{"formula": "tetragonal BaMgBiAs", "sg": "I4/mmm, No. 139", "xc": "r2SCAN+rVV10", "theoretical density [g cm⁻³]": 6.14, "decomposition energy ΔE_d (compound minus competing phases) [meV per atom]": 18, "cohesion energy [eV atom⁻¹]": 3.42, "density of states at the Fermi level [per eV per atom]": 0.08}
{"formula": "Tl2HgTiTe4", "sg": "I-42m", "xc": "r2SCAN+rVV10", "theoretical density [g cm⁻³]": 7.64, "cohesion energy [eV atom⁻¹]": 3.00}
{"formula": "rhombohedral Li4Fe3F12", "sg": "R-3, No. 148", "xc": "r2SCAN+U", "E_f [eV atom⁻¹]": -2.86}
{"formula": "rhombohedral B2AsSb", "sg": "R3m, No. 160", "case": "under uniaxial strain of +1.5% in the [0001] direction", "xc": "PBE+D3", "harmonic mean of the directional hole effective masses [m_0]": 0.229}
{"formula": "trigonal MgAl3B2", "sg": "P3m1, No. 156", "xc": "r2SCAN", "theoretical density [g cm⁻³]": 2.66, "decomposition energy ΔE_d (compound minus competing phases) [meV per atom]": 49, "cohesion energy [eV atom⁻¹]": 4.19, "density of states at the Fermi level [per eV per atom]": 0.30}
{"formula": "1T-platinum(IV) selenide", "case": "two-dimensional (2D) nanosheet, 3-layer stack", "xc": "rVV10", "cleavage energy [J m-2]": 0.55}
{"formula": "tetragonal Rb2CuNiF6", "sg": "P4/mbm, No. 127", "xc": "r2SCAN+U", "maximum altermagnetic spin splitting [eV]": 0.20, "mean altermagnetic spin-splitting energy ⟨ΔE⟩ [eV]": 0.047, "E(lowest non-altermagnetic order) − E(lowest altermagnetic order) [meV per magnetic atom]": 3.8}
{"formula": "orthorhombic CdIn2P3H3Se", "sg": "Cmc21, No. 36", "xc": "r2SCAN", "magnetization M [μB/atom]": 0.00}
{"formula": "aluminium", "case": "(001)-plane biaxial strain: +1.5%, cell clamped out of plane", "xc": "PBEsol", "in-plane ρλ product [10⁻¹⁶ Ω m²]": 4.897, "out-of-plane (c-axis) ρλ product [10⁻¹⁶ Ω m²]": 5.041}
{"formula": "tetragonal U2BeC2", "sg": "I4/mmm, No. 139", "xc": "r2SCAN", "magnetization M [μB/atom]": 0.55}
{"formula": "orthorhombic CsRaI3", "sg": "Cmcm, No. 63", "xc": "HSE06", "calculated minimum direct band gap [eV]": 4.78}
{"formula": "Ti2Cd", "sg": "I4/mmm", "xc": "PET-OMAD-S (machine-learned potential)", "lowest Γ-point phonon frequency excluding acoustic modes (imaginary reported as negative) [cm-1]": 108.1}
{"formula": "ThAuSn", "sg": "P63/mmc", "xc": "r2SCAN", "magnetization M [μB/atom]": 0.00}
{"formula": "orthorhombic YAcPdSe3", "sg": "Cmcm, No. 63", "xc": "HSE06", "calculated minimum direct band gap [eV]": 1.32}
{"formula": "TiF4", "sg": "I41/amd", "case": "no spin", "xc": "r2SCAN+rVV10", "volume [Å³ per atom]": 10.2}
{"formula": "tetragonal MgNb2MoH4", "sg": "P4/mmm, No. 123", "xc": "isotropic Eliashberg theory in PBEsol", "T_c (isotropic Migdal–Eliashberg) [K]": 1.4}
{"formula": "tetragonal BaMnCuP2", "sg": "I-4m2, No. 119", "xc": "r2SCAN+rVV10", "site magnetic moment (max.) [μ_B]": 3.60, "μ_0M [T]": 0.47, "Fermi-level spin polarization magnitude [%]": 99, "energy by which FM order is favored over the best competing order [meV per magnetic atom]": 45.6}
{"formula": "B2 PtAl", "xc": "LDA", "volume [Å³ per atom]": 14.1}
{"formula": "orthorhombic KAlTiO4", "sg": "Pnn2, No. 34", "case": "start: r²SCAN", "xc": "GW (G0W0 from r2SCAN)", "calculated VBM–CBM gap [eV]": 7.67}
{"formula": "RaCu2S2", "sg": "I4/mmm", "xc": "HSE06", "calculated VBM–CBM gap [eV]": 1.66}
{"formula": "tetragonal BaCaF2Cl2", "sg": "P4mm, No. 99", "case": "under uniaxial strain of -1.6% in the [001] direction", "xc": "PW91", "calculated VBM–CBM gap [eV]": 5.05}
{"formula": "rhombohedral Co9Ga8Ge2", "sg": "R-3m, No. 166", "case": "ISPIN = 1", "xc": "r2SCAN", "E_f [eV atom⁻¹]": -0.12}
{"formula": "ZnCr2O4", "sg": "Fd-3m", "xc": "r2SCAN+U", "E_f [eV atom⁻¹]": -2.26, "lab value": "formation enthalpy -1539 kJ/mol (third-law analysis of published high-temperature equilibria)"}
{"formula": "trigonal Pr6O8Se", "sg": "P-31m, No. 162", "xc": "HSE06", "remark": "4f levels left out", "calculated VBM–CBM gap [eV]": 4.20}
{"formula": "CaAu2", "sg": "I4/mmm", "case": "wavelength: 633, thickness: 10", "xc": "PBEsol", "a*": -8, "CIELAB yellow-blue coordinate b*": 21, "C*_ab": 22, "solar absorptance of a flat surface [%]": 41, "visible light transmittance of a film 10 nm thick [%]": 27, "spectral bandwidth of optical hyperbolicity [eV]": 0.00}
{"formula": "gallium(III) antimonide", "case": "under uniaxial strain of +2% in the [001] direction", "xc": "PBEsol", "volume [Å³ per atom]": 28.7}
{"formula": "half-Heusler HoNiSb", "xc": "r2SCAN", "remark": "4f levels left out", "calculated minimum direct band gap [eV]": 1.33}
{"formula": "monoclinic lithium zinc orthosilicate", "sg": "Pc, No. 7", "xc": "DD-r2SCANH with spin-orbit coupling", "DD-r2SCANH minimum direct gap minus fundamental gap [eV]": 0.15}
{"formula": "trigonal GaAl2P2Sb", "sg": "P3m1, No. 156", "case": "under uniaxial strain of +3% in the [0001] direction", "xc": "PET-OMat-S (machine-learned potential)", "volume [Å³ per atom]": 24.0}
{"formula": "hexagonal lithium fluoride", "sg": "P63/mmc, No. 194", "xc": "r2SCAN", "theoretical density [g cm⁻³]": 2.70, "decomposition energy ΔE_d (compound minus competing phases) [meV per atom]": 45, "cohesion energy [eV atom⁻¹]": 4.35, "lab value": "LiF (Fm-3m): density 2.64 g/cm³ (single crystal, 295.4 K), cohesive energy 203.8 kcal/mol"}
{"formula": "GeSiAs2O", "sg": "Cc", "xc": "PBEsol", "remark": "doubtful", "low-frequency dielectric constant": 14.6}
{"formula": "trigonal InAl2N3 (11-20) surface", "sg": "P3m1, No. 156", "case": "9.8 Å thick film", "xc": "PBE", "surface formation energy [J m-2]": 1.47}